DFT results

Bi2Sn3I6 (P-3m1, No. 164) | r2SCAN+rVV10 | net magnetic moment: 0.00 μB/atom
TiSiC2 (R3m, No. 160) | PBE | hole mass (harmonic mean over directions): 1.429 m_e | shear modulus (Hill average): 68.51 GPa | Young's modulus (Hill average): 182.4 GPa | elastic constant C11: 336.9 GPa | elastic constant C12: 103.6 GPa
r-BN (R3m), sheet, 3 layers | rev-vdW-DF2 | cleavage energy: 0.39 J/m2
NaMnVO4 (Cmcm, No. 63) | r2SCAN+U | volume: 12.4 Å³/atom; vs lab value: NaMnVO4 (Pnma): volume = 12.49 Å³/atom (293 K, diffraction)
half-Heusler titanium cobalt antimonide | PET-OMAD-S (machine-learned potential) | mean lattice thermal conductivity at 300 K: 18.43 W/(m K) | mean lattice thermal conductivity at 300 K with a single isotope of each element: 18.77 W/(m K); vs lab value: thermal conductivity = 24 W/(m K) (half-Heusler, 298 K)
AgAl3Te5 (P1, No. 1), without spin polarization | r2SCAN | density: 4.82 g/cm³ | cohesive energy: 3.27 eV/atom
Cs2KMoF6 (Fm-3m) | r2SCAN+U | volume: 19.6 Å³/atom
PbFeO(BO3) (Pnma, No. 62) | r2SCAN | volume: 13.2 Å³/atom; vs lab value: volume = 12.43 Å³/atom (diffraction)